Simulation summary

Within DFT (r2SCAN), Ca2La4Ti5O18 (R-3m) is found to have a mean Bader charge (Ca) of 1.65 e, a mean Bader charge (La) of 2.17 e, a mean Bader charge (Ti) of 2.33 e and a mean Bader charge (O) of -1.31 e.
Within DFT (r2SCAN), alpha-boron trioxide (#152) is found to have a gap slope with pressure of 48.0 meV/GPa, a calculated gap slope with log volume of -2.08 eV, a calculated least direct gap slope with log volume of -2.61 eV and a hydrostatic bulk modulus of 43.2 GPa. When B2O3 (amorphous) is measured, the bulk modulus is 12.1 GPa (293 K).
MnScInS4 (manganese scandium indium sulfide) (#74) was studied in DFT (r2SCAN) (remark: may be too low, without LO-TO splitting), where its highest phonon frequency equals 381 cm-1.
Within r2SCAN + SOC, hole transport in La2O4 (#12) is found to have a Seebeck coefficient at 300 K (doping 1e+18 per cm³) of 675 μV/K, a Seebeck coefficient at 300 K (doping 1e+19 per cm³) of 477 μV/K, a Seebeck coefficient at 300 K (doping 1e+20 per cm³) of 286 μV/K and a Seebeck coefficient at 300 K (doping 1e+21 per cm³) of 141 μV/K.
Within PET-OMAD-S (machine-learned potential), Ba2SrAl2As4 (barium strontium aluminum arsenide) (#12) is found to have a lowest optical phonon at the zone centre (negative if imaginary) of 56.59 cm⁻¹, a mean lattice thermal conductivity at 300 K of 1.995 W/(m K) and a mean lattice thermal conductivity at 300 K with a single isotope of each element of 2.000 W/(m K).
Within DFT (r2SCAN), Sr2YAlS5 (Cmc21) (at 600 K) is found to have a lattice thermal conductivity (a) of 2.1 W/(m K), a lattice thermal conductivity (b) of 0.73 W/(m K) and a lattice thermal conductivity (c) of 0.88 W/(m K).
The (210) facet of Na-Sn-Bi compound Na4Sn2Bi5 (#10) was studied in r2SCAN+rVV10 (remark: perhaps lowered by a distortion), where its surface energy equals 0.35 J/m2.
RaAgAmTe3 (radium silver americium telluride) (#63) was studied in r2SCAN+rVV10, where its states at the Fermi level equals 0.51 per eV per atom.
Within DFT (r2SCAN), the (112) facet of U-Co-Ga compound UCoGa5 (#123) (top layer 2 Ga, then UCoGa) is found to have a tensile surface stress averaged over directions of 1.2 N/m.
Cs3K2NaI6 (C2/m) was studied in r2SCAN+rVV10, where its mean Bader basin volume (Cs) equals 41.5 Å³, its mean Bader basin volume (K) equals 23.1 Å³, its mean Bader basin volume (Na) equals 11.3 Å³ and its mean Bader basin volume (I) equals 62.4 Å³.
Cd31SnSe24S8 (Cm) was studied in HSEsol, where its formation energy equals -0.71 eV/atom.
BaBiF7 (barium bismuth fluoride) (#205) (at T = 300 K) was studied in DFT (r2SCAN), where its lattice thermal conductivity equals 0.76 W/(m K), its isotopically pure lattice thermal conductivity equals 0.76 W/(m K), its lattice thermal conductivity in 100 nm grains equals 0.71 W/(m K), its lattice thermal diffusivity equals 0.30 mm²/s, its isochoric heat capacity equals 2.53 MJ/(m³ K) and its heat capacity weighted anharmonic linewidth percent of frequency equals 4.8.
Within r2SCAN+rVV10 with HSE06 band edges, Se on W's site in W2MoSe6 (P-6m2) (in the growth that favours it most) is found to have a formation energy with Fermi level at valence band top (charge +2) of 3.11 eV, a formation energy with Fermi level at valence band top (charge 0) of 3.06 eV, a formation energy with Fermi level at valence band top (charge -1) of 3.99 eV and a formation energy with Fermi level at valence band top (charge -2) of 5.22 eV.
Within SG4, substitutional Si on the As site (site 3 of 4) in Al4As3Sb (#8) (1 in every 12 substituted) is found to have a substitution energy of 1.65 eV.
Pm-3m Ca3BiN(110) on R3m GeTe(11-20) was studied in r2SCAN+rVV10 with HSE06 band edges, where its valence offset (film less substrate) equals 0.62 eV and its conduction offset (film less substrate) equals 0.62 eV.
Within r2SCAN+rVV10, RbKTiCl6 (P312) is found to have a nearest neighbours (Ti–Cl) of 2.35 Å, a nearest neighbours (K–Cl) of 3.06 Å and a nearest neighbours (Rb–Cl) of 3.25 Å.
Electrons in Ba3Sr2Si2N6 (C2/c) was studied in HSE06 + SOC, where its Seebeck coefficient at 600 K (doping 1e+18 per cm³) equals -496 μV/K, its Seebeck coefficient at 600 K (doping 1e+19 per cm³) equals -300 μV/K and its Seebeck coefficient at 600 K (doping 1e+20 per cm³) equals -124 μV/K.
CoNi (C2/m) was studied in DFT (r2SCAN), where its formation energy equals 0.01 eV/atom.
Within DFT (r2SCAN), the Ca-Y compound CaY (#166) is found to have a resistivity times mean free path along worst axis of 34.9 ×10⁻¹⁶ Ω m² and a spin polarisation of current of -20 %.
Within r2SCAN+U, AgCu3Mn4O12 (Im-3) is found to have a nearest neighbours (Mn–O) of 1.90 Å, a nearest neighbours (Cu–O) of 1.94 Å and a nearest neighbours (Ag–O) of 2.58 Å.
Within DD-RSH-CAM, Sb on Ge's site in GeSb4S7 (P21/m) (remark: further charges may be stable) is found to have a transition level above valence band (+1/-1) of 1.53 eV and a transition level below conduction band (+1/-1) of 0.08 eV.
C15 Cr2Nb was studied in DFT (PBE), where its lattice constant a equals 6.946 Å. In the lab, it shows a = 6.99 Å.
Within a learned potential, on a structure that the potential relaxed and DFT didn't, Au3Ti8N6 (gold titanium nitride) (#166) is found to have a volume by a learned potential, on a structure that it relaxed and DFT didn't of 11.60 Å³ per atom, a formation energy by a learned potential, on a structure that it relaxed and DFT didn't of -1.375 eV per atom and an energy above rivals by a learned potential, on a structure that it relaxed and DFT didn't of 38 meV per atom.
K3Sc3PaS8 (potassium scandium protactinium sulfide) (#166) was studied in r2SCAN+rVV10, where its magnetic moment equals 0.07 μB/atom.
Within DFT (r2SCAN), the Mg-Zr-Mn compound MgZr2Mn (#123) is found to have a bulk modulus of 70 GPa.
NiAs-type manganese antimonide (#194) was studied in DFT (r2SCAN), where its electrons per atom (filled shells, Mn 3d) equals 5.6, its band centre from the Fermi level (filled shells, Mn 3d) equals -3.39 eV, its electrons per atom (filled shells, Sb 5s) equals 1.8, its band centre from the Fermi level (filled shells, Sb 5s) equals -9.72 eV, its electrons per atom (filled shells, Sb 5p) equals 3.8 and its band centre from the Fermi level (filled shells, Sb 5p) equals -3.24 eV.
Substitutional Mg on the Ti site (14-fold site) in Ti-Ru compound Ti3Ru (#123) (1 in every 24 substituted) was studied in r2SCAN+SOC, where its density of states within about 0.4 eV of the Fermi level equals 1.043 states/eV per atom.
the Cu-Ag-Au compound Cu2Ag4Au5 (#55) was studied in DFT (r2SCAN), where its calculated band gap equals 0.00 eV.
Mg5Si (magnesium silicide) (#166) was studied in DFT (r2SCAN), where its volume equals 21.1 Å³/atom.
Within GW (G0W0 from r2SCAN), Ca3Al3NbSi2O14 (P321) is found to have a calculated least direct gap of 6.66 eV, a quasiparticle weight at valence top of 0.78, a quasiparticle weight at conduction bottom of 0.80, a calculated band gap with spin-orbit coupling of 6.66 eV and a calculated least direct gap with spin-orbit coupling of 6.66 eV.
Within r2SCAN+rVV10, C22H34Co2N2O20 (#2) is found to have a gap slope with pressure of -48.9 meV/GPa, a calculated gap slope with log volume of 1.05 eV, a calculated least direct gap slope with log volume of 1.04 eV, a log moment slope with log volume of -0.03 and a hydrostatic bulk modulus of 21.5 GPa.
Within HISS, In2Ga3AlSb6 (indium gallium aluminum antimonide) (#25) is found to have a calculated smallest direct gap of 0.882 eV.